{"formula": "M'-yttrium tantalate", "sg": "P2/c", "case": "Cu substituting for Ta, 1/4 substitution", "xc": "HSE06", "unit cell dimension a [Å]": 5.069, "b [Å]": 5.446, "c [Å]": 5.280, "doped-site bond distance d_avg, averaged over the 6 nearest neighbours [Å]": 1.904, "atomic volume change ΔΩ/Ω_0 [%]": -1.738}
{"formula": "rock-salt ThN", "sg": "Fm-3m", "xc": "PBE0", "unit cell dimension a [Å]": 5.145, "expt.": "a = 5.167 Å (rocksalt)"}
{"formula": "Ba2CuSi2O7", "sg": "P-421m", "case": "at 2 GPa", "xc": "HSE06", "unit cell dimension a [Å]": 8.271, "c [Å]": 5.253, "mass density [g/cc]": 4.679, "average nearest-neighbor distance [Å]": 1.812, "shortest O–neighbor distance in the first coordination shell [Å]": 1.598, "maximum distance from O to its first-shell neighbors [Å]": 1.668, "expt.": "Ba2CuSi2O7 (P-421m) at ambient pressure: a = 8.284, c = 5.313 Å (diffraction)"}
{"formula": "orthorhombic TiCd2Se2S2", "sg": "Fmm2", "xc": "r²SCAN", "unit cell dimension a [Å]": 8.304, "b [Å]": 8.539, "c [Å]": 10.85, "mass density [g/cc]": 4.270, "average nearest-neighbor distance [Å]": 2.386}
{"formula": "tetragonal Zn2CaSr3", "sg": "P4/mmm", "xc": "r²SCAN", "unit cell dimension a [Å]": 3.928, "c [Å]": 13.89, "mass density [g/cc]": 3.360, "average nearest-neighbor distance [Å]": 3.444, "shortest interatomic distance d_min [Å]": 3.332}
{"formula": "W2N", "sg": "P63/mmc", "xc": "r²SCAN", "unit cell dimension a [Å]": 2.851, "c [Å]": 10.32, "mass density [g/cc]": 17.44, "average nearest-neighbor distance [Å]": 2.179, "shortest N–neighbor distance in the first coordination shell [Å]": 2.179, "maximum distance from N to its first-shell neighbors [Å]": 2.179, "expt.": "W2N (cubic, Fm-3m): density 17.8 g/cm³ (298 K)"}
{"formula": "hexagonal vanadium ditelluride", "sg": "P6_3mc", "case": "under an applied pressure of 1 GPa", "xc": "rev-vdW-DF2", "unit cell dimension a [Å]": 3.568, "c [Å]": 13.26, "mass density [g/cc]": 6.954, "average nearest-neighbor distance [Å]": 2.685, "shortest Te–neighbor distance in the first coordination shell [Å]": 2.683, "maximum distance from Te to its first-shell neighbors [Å]": 2.689}
{"formula": "trigonal Ga3NiY3Si2", "sg": "P31m", "xc": "r²SCAN", "unit cell dimension a [Å]": 6.859, "c [Å]": 4.133}
{"formula": "tetragonal NaBTiO4", "sg": "I-4", "case": "Zn substituting for B, 1/5 substitution", "xc": "r²SCAN", "unit cell dimension a [Å]": 4.940, "c [Å]": 7.577, "doped-site bond distance d_avg, averaged over the 4 nearest neighbours [Å]": 1.910, "atomic volume change ΔΩ/Ω_0 [%]": 4.817}
{"formula": "cubic PbMgBa6O2", "sg": "Fm-3m", "xc": "r²SCAN", "unit cell dimension a [Å]": 11.07, "mass density [g/cc]": 5.323, "average nearest-neighbor distance [Å]": 2.997, "shortest Ba–neighbor distance in the first coordination shell [Å]": 2.768, "maximum distance from Ba to its first-shell neighbors [Å]": 2.768}
{"formula": "monoclinic Pd3Si4", "sg": "C2/m", "case": "(100) plane strained biaxially by +2%", "xc": "r²SCAN", "unit cell dimension a [Å]": 11.71, "b [Å]": 3.744, "c [Å]": 5.155, "mass density [g/cc]": 6.376, "average nearest-neighbor distance [Å]": 2.444, "shortest Pd–neighbor distance in the first coordination shell [Å]": 2.451}
{"formula": "orthorhombic Pd5Mn", "sg": "Amm2", "xc": "PBEsol", "unit cell dimension a [Å]": 4.470, "b [Å]": 8.179, "c [Å]": 4.739}
{"formula": "bcc Fe", "sg": "Im-3m", "xc": "r2SCAN+rVV10", "unit cell dimension a [Å]": 2.857, "expt.": "a = 2.87 Å (α)"}
{"formula": "orthorhombic Y2MgO4", "sg": "Imma", "xc": "r²SCAN", "unit cell dimension a [Å]": 6.578, "b [Å]": 6.683, "c [Å]": 8.905, "mass density [g/cc]": 4.516, "average nearest-neighbor distance [Å]": 2.152}
{"formula": "tetragonal Pd4RhTi5", "sg": "P4/mmm", "case": "Hf substituting for Ti (site 3 of 3), 1/20 substitution", "xc": "r²SCAN", "unit cell dimension a [Å]": 2.857, "c [Å]": 18.81, "doped-site bond distance d_avg, averaged over the 12 nearest neighbours [Å]": 2.814, "atomic volume change ΔΩ/Ω_0 [%]": 0.865}
{"formula": "orthorhombic KRbBr2F2", "sg": "Cmcm", "case": "(100) plane strained biaxially by +3%", "xc": "r²SCAN", "unit cell dimension a [Å]": 5.481, "b [Å]": 20.10, "c [Å]": 5.756, "mass density [g/cc]": 3.377, "average nearest-neighbor distance [Å]": 2.544, "shortest F–neighbor distance in the first coordination shell [Å]": 2.478}
{"formula": "TaRe3S4Te4", "sg": "R3m", "case": "As substituting for Te (next to 3 Re), 1 in 16", "xc": "r²SCAN", "unit cell dimension a [Å]": 7.097, "c [Å]": 18.37, "doped-site bond distance d_avg, averaged over the 3 nearest neighbours [Å]": 2.604, "atomic volume change ΔΩ/Ω_0 [%]": -0.377}
{"formula": "tetragonal Ru2ScKO6", "sg": "P4/mmm", "case": "under an applied pressure of 6 GPa", "xc": "r²SCAN", "unit cell dimension a [Å]": 3.885, "c [Å]": 7.406, "mass density [g/cc]": 5.677, "average nearest-neighbor distance [Å]": 2.049}
{"formula": "monoclinic mercury(II) cyanamide", "sg": "P2_1/c", "case": "(001) plane strained biaxially by -1%", "xc": "r2SCAN+rVV10", "unit cell dimension a [Å]": 5.415, "b [Å]": 6.962, "c [Å]": 6.726, "mass density [g/cc]": 6.673, "average nearest-neighbor distance [Å]": 1.443, "shortest Hg–neighbor distance in the first coordination shell [Å]": 2.108, "expt.": "HgCN2 (P21/c): a = 5.552 Å (diffraction by Liu et al., on the paper's own axes)"}
{"formula": "Li2In2GeS6", "sg": "Cc", "xc": "revPBE", "unit cell dimension a [Å]": 12.559, "b [Å]": 7.383, "c [Å]": 12.509, "lattice parameter β [°]": 109.65, "expt.": "a = 12.165, b = 7.084, c = 12.131 Å (single crystal, 296 K, single-crystal diffraction, on the paper's own axes)"}
{"formula": "orthorhombic Hg3CdTe4", "sg": "Pmn2_1", "xc": "r²SCAN", "unit cell dimension a [Å]": 9.287, "b [Å]": 8.033, "c [Å]": 7.625, "mass density [g/cc]": 7.149, "average nearest-neighbor distance [Å]": 2.844, "shortest Te–neighbor distance in the first coordination shell [Å]": 2.842}
{"formula": "Sr4PBiS", "sg": "I4mm", "case": "at 1 GPa", "xc": "r²SCAN", "unit cell dimension a [Å]": 5.382, "c [Å]": 16.68, "mass density [g/cc]": 4.278, "average nearest-neighbor distance [Å]": 2.915}
{"formula": "tetragonal Au2Sc", "sg": "I4/mmm", "xc": "PBE+D3", "unit cell dimension a [Å]": 3.512, "c [Å]": 8.728, "expt.": "a = 3.508, c = 8.725 Å (MoSi2 type)"}
{"formula": "half-Heusler SnPdZr", "case": "(111) plane strained biaxially by +2%", "xc": "r²SCAN", "unit cell dimension a [Å]": 6.417, "mass density [g/cc]": 7.960, "average nearest-neighbor distance [Å]": 2.733, "shortest Zr–neighbor distance in the first coordination shell [Å]": 2.728, "maximum distance from Zr to its first-shell neighbors [Å]": 2.795, "strain perpendicular to the (111) plane [%]": -1.446, "expt.": "unstrained SnPdZr (AgAsMg type, F-43m): density 8.32 g/cm³ (powder, X-ray density); unstrained SnPdZr (F-43m): a = 6.321 Å (diffraction)"}